crystal & space group & experiment & method & result \\
\hline
RbAu(IO$_{3}$)$_{4}$ & P1 & RbAu(IO3)4 (C2): band gap = 2.5 eV & HSE06 hybrid DFT & calculated E$_{g}$ (direct) 3.59 eV \\
Rb$_{2}$KInF$_{6}$ & R3 & - & HSE06 hybrid DFT & calculated E$_{g}$ (direct) 7.66 eV \\
Na$_{2}$MgSn & P6$_{3}$/mmc & - & HSE06 hybrid DFT & calculated E$_{g}$ (direct) 0.54 eV; calculated band-gap energy (incl. SOC) 0.12 eV \\
beryllium silicate & Imma & Be2SiO4 (R-3): band gap = 8.5 eV (single crystal, 300 K, estimate from VUV reflection and luminescence excitation spectra) & HSE06 hybrid DFT & calculated E$_{g}$ (direct) 8.74 eV \\